First-principles data

Compound & Space group & Case & Method & V/N [Å³/atom] & observed \\
\hline
Rb₂Pa₂USe₆ (rubidium protactinium uranium selenide) & C2/m & - & r²SCAN+rVV10 & 34.0 & - \\
KTl$_{2}$CrCl$_{6}$ & P2$_{1}$/c & - & r²SCAN+U+rVV10 & 27.4 & - \\
HgGaCl$_{4}$ & P$\bar{1}$ & - & HSE06+D3(BJ) & 26.9 & - \\
CaSnTeO$_{6}$ & P312 & - & r²SCAN & 13.4 & - \\
GaAs & P4$_{2}$/mnm & +3.6% biaxial strain parallel to (001) & r²SCAN & 25.4 & unstrained GaAs (F-43m): volume 22.59 Å³/atom (diffraction) \\
K$_{2}$MgHfTe$_{4}$ & I$\bar{4}$2m & - & PET-OMAD-S (machine-learned potential) & 33.3 & - \\
CaLaSn & I4/mmm & - & r²SCAN & 33.4 & - \\
InS & Pnnm & - & r²SCAN & 24.8 & volume 23.29 Å³/atom (diffraction) \\
U$_{2}$IrZn$_{3}$ & Cmcm & - & r²SCAN & 19.3 & - \\
CsRbBr$_{2}$Cl$_{4}$ & R$\bar{3}$m & superlattice with a 1 + 1 repeat & PBEsol & 30.8 & - \\
B$_{4}$NP$_{2}$As & Cm & - & PBEsol & 10.4 & - \\
SnGe$_{4}$S$_{4}$Te & R3m & - & PBEsol & 21.5 & - \\